First-principles data

| crystal | symmetry | system | experiment | theory | result |
|---|---|---|---|---|---|
| Ba3Ga(BO3)3 | R-3 | at 600 K | - | r²SCAN | lattice thermal conductivity (a) 1.5 W/(m K); lattice thermal conductivity (b) 1.5 W/(m K); lattice thermal conductivity (c) 2.1 W/(m K) |
| TaLi₅O₅ | No. 15 | temperature: 300 K | - | r²SCAN | lattice thermal conductivity 3.4 W/(m K); isotopically pure lattice thermal conductivity 3.5 W/(m K); lattice thermal conductivity in 100 nm grains 2.7 W/(m K); lattice thermal diffusivity 1.2 mm²/s; isochoric heat capacity 2.95 MJ/(m³ K); heat capacity weighted anharmonic linewidth percent of frequency 4.8 |
| MnSr₆N₅ | No. 193 | temperature: 600 K | - | r²SCAN | lattice thermal conductivity 1.4 W/(m K); isotopically pure lattice thermal conductivity 1.4 W/(m K); lattice thermal conductivity in 100 nm grains 1.2 W/(m K); lattice thermal diffusivity 0.75 mm²/s; isochoric heat capacity 1.93 MJ/(m³ K); heat capacity weighted anharmonic linewidth percent of frequency 7.7 |
| GaInCuAgTe₄ | No. 82 | temperature: 300 K | - | r2SCAN+rVV10 | lattice thermal conductivity (a) 3.7 W/(m K); lattice thermal conductivity (b) 3.7 W/(m K); lattice thermal conductivity (c) 3.3 W/(m K) |
| PbK₂P₄O₁₂ | No. 82 | temperature: 300 K | - | r²SCAN | lattice thermal conductivity 0.68 W/(m K); isotopically pure lattice thermal conductivity 0.68 W/(m K); lattice thermal conductivity in 100 nm grains 0.63 W/(m K); lattice thermal diffusivity 0.36 mm²/s; isochoric heat capacity 1.87 MJ/(m³ K) |
| Li3AlF6 | Pna21 | at 300 K | - | r²SCAN | lattice thermal conductivity 2.5 W/(m K); isotopically pure lattice thermal conductivity 2.5 W/(m K); lattice thermal conductivity in 100 nm grains 2.3 W/(m K); lattice thermal diffusivity 0.73 mm²/s; isochoric heat capacity 3.45 MJ/(m³ K); heat capacity weighted anharmonic linewidth percent of frequency 5.3 |
| Be₃ZnTe₄ | No. 215 | temperature: 600 K | - | r²SCAN | lattice thermal conductivity 11 W/(m K); isotopically pure lattice thermal conductivity 11 W/(m K); lattice thermal conductivity in 100 nm grains 6.0 W/(m K); lattice thermal diffusivity 6.5 mm²/s; isochoric heat capacity 1.66 MJ/(m³ K); heat capacity weighted anharmonic linewidth percent of frequency 1.4 |
| 2H ε-gallium(II) selenide | - | temperature: 300 K | thermal conductivity = 16.2 W/(m K) (single crystal, in the basal plane, 300 K, read from curves of Guseinov & Rasulov 1966), thermal conductivity = 2 W/(m K) (single crystal, along c, 300 K, read from curves of Guseinov & Rasulov 1966) | r2SCAN+rVV10 | lattice thermal conductivity (a) 26 W/(m K); lattice thermal conductivity (b) 26 W/(m K); lattice thermal conductivity (c) 1.7 W/(m K) |
| Cr₄CoZnO₈ | No. 216 | temperature: 300 K | - | r2SCAN+U | lattice thermal conductivity 47 W/(m K); isotopically pure lattice thermal conductivity 48 W/(m K); lattice thermal conductivity in 100 nm grains 17 W/(m K); lattice thermal diffusivity 16 mm²/s; isochoric heat capacity 2.90 MJ/(m³ K); heat capacity weighted anharmonic linewidth percent of frequency 0.48 |
| NiP2S6 | C2 | at 600 K | - | r2SCAN+rVV10 | lattice thermal conductivity (a) 5.7 W/(m K); lattice thermal conductivity (b) 5.3 W/(m K); lattice thermal conductivity (c) 1.6 W/(m K) |
| Sr₄OF₆ | No. 137 | temperature: 600 K | - | r²SCAN | lattice thermal conductivity (a) 2.7 W/(m K); lattice thermal conductivity (b) 2.7 W/(m K); lattice thermal conductivity (c) 2.5 W/(m K) |
| SrTiSi2O7 | Cmcm | at 300 K | - | r²SCAN | lattice thermal conductivity 4.3 W/(m K); isotopically pure lattice thermal conductivity 4.3 W/(m K); lattice thermal conductivity in 100 nm grains 3.6 W/(m K); lattice thermal diffusivity 1.9 mm²/s; isochoric heat capacity 2.25 MJ/(m³ K); heat capacity weighted anharmonic linewidth percent of frequency 2.5 |
| SnCaSr₂Se₄ | No. 10 | temperature: 300 K | - | r2SCAN+rVV10 | lattice thermal conductivity (a) 2.2 W/(m K); lattice thermal conductivity (b) 2.6 W/(m K); lattice thermal conductivity (c) 2.3 W/(m K) |
| Cu₂SrO₄ | No. 88 | temperature: 300 K | - | r²SCAN | lattice thermal conductivity 14 W/(m K); isotopically pure lattice thermal conductivity 15 W/(m K); lattice thermal conductivity in 100 nm grains 8.2 W/(m K); lattice thermal diffusivity 5.5 mm²/s; isochoric heat capacity 2.65 MJ/(m³ K); heat capacity weighted anharmonic linewidth percent of frequency 1.2 |
| Ca3Al2N4 | Pnna | at 600 K | - | r²SCAN | lattice thermal conductivity (a) 2.4 W/(m K); lattice thermal conductivity (b) 3.6 W/(m K); lattice thermal conductivity (c) 2.1 W/(m K) |
| InGa3O6 | P-1 | at 300 K | - | r²SCAN | lattice thermal conductivity 12 W/(m K); isotopically pure lattice thermal conductivity 12 W/(m K); lattice thermal conductivity in 100 nm grains 6.4 W/(m K); lattice thermal diffusivity 4.3 mm²/s; isochoric heat capacity 2.73 MJ/(m³ K); heat capacity weighted anharmonic linewidth percent of frequency 1.4 |
| ZrLa₂Se₅ | No. 62 | temperature: 600 K | - | r2SCAN+rVV10 | lattice thermal conductivity (a) 0.70 W/(m K); lattice thermal conductivity (b) 1.1 W/(m K); lattice thermal conductivity (c) 0.98 W/(m K) |
| natalyite (VNaSi₂O₆) | - | temperature: 300 K | - | r2SCAN+U | lattice thermal conductivity (a) 7.3 W/(m K); lattice thermal conductivity (b) 7.2 W/(m K); lattice thermal conductivity (c) 12 W/(m K) |
| Al₅AuTe₈ | No. 111 | temperature: 300 K | - | r2SCAN+rVV10 | lattice thermal conductivity 1.2 W/(m K); isotopically pure lattice thermal conductivity 1.2 W/(m K); lattice thermal conductivity in 100 nm grains 0.95 W/(m K); lattice thermal diffusivity 0.92 mm²/s; isochoric heat capacity 1.26 MJ/(m³ K); heat capacity weighted anharmonic linewidth percent of frequency 2.9 |
| BaCaMn2O5 | P4/mmm | at 300 K | - | r2SCAN+U | lattice thermal conductivity 8.7 W/(m K); isotopically pure lattice thermal conductivity 8.8 W/(m K); lattice thermal conductivity in 100 nm grains 6.1 W/(m K); lattice thermal diffusivity 3.2 mm²/s; isochoric heat capacity 2.70 MJ/(m³ K); heat capacity weighted anharmonic linewidth percent of frequency 1.7 |
| SnTiCa₂Si₂O₁₀ | No. 2 | temperature: 300 K | - | r²SCAN | lattice thermal conductivity (a) 2.9 W/(m K); lattice thermal conductivity (b) 3.1 W/(m K); lattice thermal conductivity (c) 2.3 W/(m K) |
| SnHPO₃ (stannous phosphite) | No. 9 | temperature: 300 K | - | r2SCAN+rVV10 | lattice thermal conductivity (a) 2.2 W/(m K); lattice thermal conductivity (b) 1.2 W/(m K); lattice thermal conductivity (c) 2.6 W/(m K) |
| Y2CBr2 | R-3m | at 600 K | - | r2SCAN+rVV10 | lattice thermal conductivity (a) 4.6 W/(m K); lattice thermal conductivity (b) 4.6 W/(m K); lattice thermal conductivity (c) 0.66 W/(m K) |
| Y2MoO6 | I41/acd | at 300 K | - | r²SCAN | lattice thermal conductivity (a) 3.0 W/(m K); lattice thermal conductivity (b) 3.0 W/(m K); lattice thermal conductivity (c) 1.6 W/(m K) |